Computed values

Ru2PtNiSi4 (Amm2, No. 38) by OFR2 -> DOS within ~0.2 eV of E_F 0.489 states/eV per atom
ordered PtS0.75Se1.25 (P3m1, No. 156) by r2SCAN+D3(BJ) -> lattice parameter along the a axis 3.661 Å, c-axis length 20.72 Å, mass density 8.780 g/cc, average nearest-neighbor distance ⟨d_NN⟩ 2.459 Å, d_min(S–first shell) 2.425 Å, distance from sulfur to the furthest atom in its first coordination sphere 2.425 Å
Li2CaGeO4 (I-42m, No. 121), missing calcium atom by HSE06 hybrid DFT -> (-1/+2) charge transition level above the VBM 0.96 eV, (-1/+2) charge transition level below the CBM 5.22 eV, (-2/-1) charge transition level above the VBM 1.14 eV, (-2/-1) charge transition level below the CBM 5.03 eV
LaPt5Al2 (I4/mmm) by r2SCAN meta-GGA -> minimum optical phonon frequency ω_min at the Γ point (imaginary modes negative) 59.64 cm⁻¹
La4PtSn3 (Pmm2) by r2SCAN meta-GGA -> bulk modulus B_0 61 GPa
spinel ZnIn2O4 (Fd-3m) by HSE06 hybrid DFT -> calculated lowest direct bandgap 2.99 eV, mass density 6.71 g/cc
BaPd2Zn9 (I4_1/amd, No. 141) by r2SCAN meta-GGA -> Ba-site V_zz 0.28 ×10²¹ V/m², barium electric field gradient (EFG) asymmetry parameter 0.00, modulus of the barium nuclear quadrupole coupling e²Qq/h 1.59 MHz, highest-frequency Ba NQR line 0.793 MHz, Pd-site V_zz 4.94 ×10²¹ V/m², palladium electric field gradient (EFG) asymmetry parameter 0.42
Ca3Au (Cmcm, No. 63) by r2SCAN meta-GGA -> bulk modulus B_0 27 GPa
PdPtSi2 (P4mm, No. 99) by r2SCAN meta-GGA -> average volume per atom 14 Å³ per atom
Li2VF6 (P42/mnm) by r2SCANh -> band gap calculated with the r2SCANh hybrid functional 2.42 eV, difference between the direct and fundamental band gaps (r2SCANh) 0.03 eV
Sc3IrPd2Sn3 (P-62m, No. 189) by r2SCAN meta-GGA -> C11 210 GPa, C12 95.2 GPa, C13 95.6 GPa, C33 130 GPa, C44 61.1 GPa
Rb2Na2ThO4 (C2/m, No. 12), calcium at the sodium position, 1 of 6 replaced by mBEEF (remark: doubtful: it includes the strain energy of another functional's geometry) -> substitutional energy -0.9 eV
Sn3Ge3S4Te2 (Cm, No. 8) by HSE06 hybrid DFT -> calculated electronic band gap 0.3 eV
BaCuZn2 (Cmcm, No. 63) by r2SCAN meta-GGA -> formation energy from the elements -0.2 eV/atom
Sr2Au2Sn (Immm, No. 71) by r2SCAN meta-GGA -> ρλ figure of merit along the worst transport axis 73.6 ×10⁻¹⁶ Ω m²
Ti3TaMo8 (Immm, No. 71) by r2SCAN meta-GGA -> ħω_p (intraband, unscreened) 5.84 eV, lowest principal unscreened plasma frequency 4.40 eV, first (lowest) plasmon energy 11.00 eV, percentage of solar radiation absorbed by an opaque slab 36 %, visible light transmittance of a 10 nm film 14 %, bandwidth of hyperbolic dispersion 0.00 eV
L21 Co2TiSi by r2SCAN meta-GGA -> single-axis rms displacement u_rms (Co, 0 K) 0.038 Å, single-axis rms displacement u_rms (Ti, 0 K) 0.037 Å, single-axis rms displacement u_rms (Si, 0 K) 0.045 Å
SrCa2LaIr (P4/mmm, No. 123) by PET-OMat-S (machine-learned potential) -> Voigt–Reuss–Hill shear modulus 18.69 GPa, isotropic Young's modulus in the Voigt–Reuss–Hill (VRH) scheme 47.28 GPa, elastic constant C11 57.42 GPa, elastic constant C12 17.22 GPa, elastic constant C13 17.42 GPa, elastic constant C33 87.28 GPa
Ti2IrPd5 (Pbam, No. 55) by r2SCAN meta-GGA -> n(Ti 3d) per atom summed over filled states 2.7, titanium 3d band centre (filled states only, Fermi level at zero) -2.64 eV, n(Ir 5d) per atom summed over filled states 8.0, iridium 5d band centre (filled states only, Fermi level at zero) -2.95 eV, n(Pd 4d) per atom summed over filled states 9.2, palladium 4d band centre (filled states only, Fermi level at zero) -3.32 eV
Cs4ZnAs2 (R-3m, No. 166) by BLYP -> calculated widest band gap in the vicinity of the Fermi level 0.729 eV, calculated energy gap between occupied and unoccupied states 0.729 eV
SrTiN2 (P4/nmm, No. 129), conduction-band electrons by r2SCAN + SOC (remark: The undoped crystal's own electrons and holes change the coefficient by 10 μV/K or more up to 10¹⁸ per cm³ at 900 K, and the second set's often at heavier doping and lower temperature too. Those values hang on the gap, and on giving electrons and holes the same relaxation time. r2SCAN usually makes a gap too narrow. HSE06 gives these bands a gap of 1.94 eV) -> absolute Seebeck coefficient S(T = 600 K) at doping level N = 1e+18 cm⁻³ -524 μV K⁻¹, absolute Seebeck coefficient S(T = 600 K) at doping level N = 1e+19 cm⁻³ -326 μV K⁻¹, absolute Seebeck coefficient S(T = 600 K) at doping level N = 1e+20 cm⁻³ -132 μV K⁻¹
Na4GaI3Cl2 (Cm) by r2SCAN meta-GGA -> average volume per atom 30 Å³ per atom
Sn2P2Se6 (P2_1/c, No. 14) by r2SCAN+rVV10 -> lattice thermal conductivity κ_a at room temperature from r2SCAN BTE calculations 0.59 W/(m·K), phonon thermal conductivity along b at room temperature from r²SCAN Boltzmann transport calculations 0.40 W/(m·K), lattice contribution to the c-axis thermal conductivity at room temperature from Boltzmann transport theory at the r2SCAN level 0.50 W/(m·K), phonon mean free path at 50% cumulative lattice thermal conductivity at room temperature (BTE, r2SCAN) 15.3 nm, directionally averaged lattice thermal conductivity κ_l at room temperature for a monoisotopic composition (Peierls–Boltzmann equation, r2SCAN) 0.48 W/(m·K), Γ_4ph/Γ_total of heat-carrying phonons at room temperature (r2SCAN, BTE) 16.1 %
Y3PdAl5 (P-62m, No. 189) by r2SCAN meta-GGA -> average volume per atom 21 Å³ per atom
Sr2Sb2O2Se3 (C2/m, No. 12), conduction-band electrons by HSE06 + SOC -> absolute Seebeck coefficient S(T = 300 K) at doping level N = 1e+18 cm⁻³ -471 μV K⁻¹, absolute Seebeck coefficient S(T = 300 K) at doping level N = 1e+19 cm⁻³ -281 μV K⁻¹, absolute Seebeck coefficient S(T = 300 K) at doping level N = 1e+20 cm⁻³ -126 μV K⁻¹, absolute Seebeck coefficient S(T = 300 K) at doping level N = 1e+21 cm⁻³ -35 μV K⁻¹
Nb2Be17 (R-3m, No. 166), conduction-band electrons by r2SCAN + SOC (remark: The undoped crystal's own electrons and holes change the coefficient by 10 μV/K or more up to 10²¹ per cm³ at 300 K, up to 10²¹ at 600 K and up to 10²¹ at 900 K, and the second set's often at heavier doping and lower temperature too. Those values, of which some even have their sign reversed, hang on the overlap, and on giving electrons and holes the same relaxation time) -> absolute Seebeck coefficient S(T = 600 K) at doping level N = 1e+18 cm⁻³ 8 μV K⁻¹, absolute Seebeck coefficient S(T = 600 K) at doping level N = 1e+19 cm⁻³ 8 μV K⁻¹, absolute Seebeck coefficient S(T = 600 K) at doping level N = 1e+20 cm⁻³ 8 μV K⁻¹, absolute Seebeck coefficient S(T = 600 K) at doping level N = 1e+21 cm⁻³ 13 μV K⁻¹
Zr4CoPd (P4/mcc, No. 124) by r2SCAN meta-GGA -> average volume per atom 19 Å³ per atom
Lu2O3 (Ia-3, No. 206) by revPBE+D3 -> average volume per atom 14 Å³ per atom [observed: volume 14.04 Å³/atom (diffraction)]
Cu2BeGeSe4 (I-42m), (111) surface by r2SCAN meta-GGA -> E_surf 0.4 J m⁻²
KCuS (Pnma, No. 62), copper self-interstitial by r2SCAN+rVV10 with HSE06 band edges -> ZPL (h⁺ capture at q = 0) 2.11 eV, relaxation energy for hole capture in charge state 0 0.76 eV, PL peak position for radiative hole capture by the 0 charge state 1.35 eV, full width at half maximum of the emission band at room temperature for hole capture at charge 0 0.47 eV
V3Ni4Ga2 (P-3m1, No. 164) by r2SCAN meta-GGA -> mean Bader atomic volume of vanadium 10.3 Å³, mean Bader atomic volume of nickel 12.9 Å³, mean Bader atomic volume of gallium 13.0 Å³
Ca2PbCuF8 (P-1, No. 2) by r2SCAN meta-GGA -> magnitude of the Cu spin magnetic moment with spin-orbit coupling 0.76 Bohr magnetons, net μ_spin (SOC) 1.00 μB per formula unit